Simulation summary

crystal, space group, case, method, remark, result, measured
Na3FeS3, P21/c, -, r2SCAN meta-GGA, -, magnetic transition temperature (MFA) 712 K; θCW -750 K; magnon band width 25 meV; spin-wave velocity vsw (maximum) 12 km s⁻¹, -
Cd1 In2 Mg1 Pt2, No. 115, under biaxial strain of -1% in the (001) plane, HSEsol, -, density of states within about 0.2 eV of the Fermi energy 0.413 states/eV per atom; average of the two in-plane principal stresses (tension taken as positive) -0.355 GPa, -
Be2 C3, No. 58, "uniaxially strained by +3.6% along [010], zero transverse strain", DFT (PBEsol), -, "E_strained − E_unstrained 7.631 meV/atom; σ (uniaxial, tension positive) 8.106 GPa", -
AgScSe2, P-3m1, holes, r²SCAN + SOC, "The undoped crystal's own electrons and holes change the coefficient by 10 μV/K or more up to 10¹⁸ per cm³ at 900 K, and the second set's often at heavier doping and lower temperature too. Those values hang on the gap, and on giving electrons and holes the same relaxation time. r2SCAN usually makes a gap too narrow. HSE06 gives these bands a gap of 1.38 eV", Seebeck coefficient S at T = 300 K and doping concentration 1e+18 cm⁻³ 351 μV K⁻¹; Seebeck coefficient S at T = 300 K and doping concentration 1e+19 cm⁻³ 169 μV K⁻¹; Seebeck coefficient S at T = 300 K and doping concentration 1e+20 cm⁻³ 71 μV K⁻¹; Seebeck coefficient S at T = 300 K and doping concentration 1e+21 cm⁻³ 74 μV K⁻¹, -
TiS3, P21/m, "F on S's site, site 2e at 0.74 0.25 0.45", r²SCAN+rVV10 with HSE06 band edges, further charges may be stable, transition level ε(+/0) measured from the VBM 1.00 eV; transition level ε(+/0) measured down from the CBM 0.08 eV, -
Ca2Os2I, P63/mmc, 189Os Mössbauer spectrum, r²SCAN+rVV10, -, δ(Os) relative to the ¹⁸⁹Ir source -2.64 mm/s, -
Rb3Ac2BiS6, C2/m, Zr on Ac's site, HSE06 hybrid DFT, -, transition level ε(2-/3-) measured from the VBM 3.19 eV; transition level ε(2-/3-) measured down from the CBM 0.57 eV, -
Al2 Ca1 Te4, No. 125, Tm_Ca defect, r²SCAN+rVV10 with HSE06 band edges, further charges may be stable; 4f levels left out, transition level ε(+/0) measured from the VBM 1.95 eV; transition level ε(+/0) measured down from the CBM 0.03 eV, -
Ca1 Ni1 Pu1 S3, No. 63, -, r2SCAN meta-GGA, -, shortest Ni–S distance 2.28 Å; shortest Pu–S distance 2.74 Å; shortest Ca–S distance 2.85 Å, -
CaMgS2, R-3m, temperature: 300, "Boltzmann equation in PET-MAD, on a structure that the potential relaxed and DFT didn't", -, "coherence (tunnelling) conductivity normalised to total κL at 300 K (BTE, MLIP force constants) 2.52 %; proportion of heat-carrying phonon scattering due to 4-phonon interactions at 300 K (Peierls-Boltzmann equation, machine-learning force field) 17.9 %; phonon mean free path at 50% cumulative lattice thermal conductivity at 300 K (BTE, machine-learning potential) 14.6 nm; a-axis lattice thermal conductivity at 300 K (BTE, machine-learned potential) 8.95 W/(m K); κL along b at 300 K (BTE, MLIP) 8.95 W/(m K); c-axis lattice thermal conductivity at 300 K from the Boltzmann transport equation with a machine-learned potential 10.67 W/(m K)", -
Cu2 Hf1 Ir1, No. 123, using the HfIrRh2 cell parameters, r2SCAN meta-GGA, -, product of resistivity and electron mean free path in the ab plane 8.050 10⁻¹⁶ Ω m²; c-axis resistivity–mean free path product 23.56 10⁻¹⁶ Ω m², -
Ba3CrU2O9, Cm, -, r²SCAN+U, -, mean Bader effective charge QB of Ba 1.58 e; mean Bader effective charge QB of Cr 1.88 e; mean Bader effective charge QB of U 2.61 e; mean Bader effective charge QB of O -1.32 e, -
Ga3 Lu1 Zn1, No. 107, using the LaZnGa3 cell parameters, r2SCAN meta-GGA, -, density of states within about 0.2 eV of the Fermi energy 0.268 states/eV per atom; direction-averaged Drude plasma frequency 4.897 eV; in-plane Drude plasma frequency 5.382 eV; orientation-averaged ρλ product 18.91 10⁻¹⁶ Ω m²; product of resistivity and electron mean free path in the ab plane 16.68 10⁻¹⁶ Ω m²; c-axis resistivity–mean free path product 25.80 10⁻¹⁶ Ω m², -
Fm-3m Rh(100)/Fm-3m PbSe(100), -, -, r²SCAN+rVV10, -, shortest nearest-neighbour distance across the interface 2.39 Å, -
Cd2 O1 Se1, No. 122, N_O defect, HSE06 hybrid DFT, further charges may be stable, transition level ε(0/-) measured from the VBM 0.73 eV; transition level ε(0/-) measured down from the CBM 0.11 eV, -
O4 W1 Zn2, No. 15, -, r²SCAN + SOC, -, spin-splitting energy ΔE (VB) 0.00 meV; k-linear spin-splitting coefficient of the valence band 0.00 eV Å; spin splitting ΔCB 0.00 meV; spin-splitting parameter α of the conduction band 0.00 eV Å, -
1T-tin(IV) selenide, No. 164, -, r2SCAN meta-GGA, -, mean atomic volume 28 Å³ per atom, volume 25.73 Å³/atom (diffraction)
Al21 Pt8(100), No. 88, "top layer Al, then Al and Al and, on the other side, top layer Al, then Al and Pt2Al3", r2SCAN meta-GGA, -, mean E_surf 1.41 J/m2; mean tensile surface stress averaged over in-plane directions 2.2 N/m, -
Ga2 Mn1 S3 Se1, No. 1, -, r2SCAN meta-GGA, -, maximum phonon frequency 375 cm^-1; maximum longitudinal phonon frequency at the Gamma point 375 cm^-1; arithmetic mean of the phonon frequencies 206 cm^-1; Debye temperature θD from the average phonon frequency 395 K; max. phononic bandgap width 30 cm^-1; zero-point vibrational energy (ZPVE) 38.3 meV/atom, -
alpha-aluminum oxide, -, Mg_Al–Ge_Al pair, PBE0, some electrons of Ge_Al–Mg_Al(-3) may be the host's own, transition level ε(2-/3-) measured from the VBM 8.46 eV, -
Cd4 Se3 Te1, No. 215, -, HSE06 hybrid DFT, doubtful: it includes the strain energy of another functional's geometry, mixing energy relative to CdTe and CdSe in the F-43m structure 12.12 meV/atom, -
Ga3 Ge2 Mg3 Ru1, No. 189, -, HSE06 hybrid DFT, -, density of states within about 0.2 eV of the Fermi energy 0.205 states/eV per atom, -
Ba1 Nb4 O6, No. 123, "Ba–Nb antisite pair, charge: 0", r2SCAN meta-GGA, "ends as another defect, in which an exchanged atom lies far from the site that it was given", swap energy ΔE_swap for two nearby atoms 7.05 eV, -
BaAl(BO3)F2, P63/m, -, r2SCAN meta-GGA, -, shear modulus G 44 GPa; E 111 GPa, -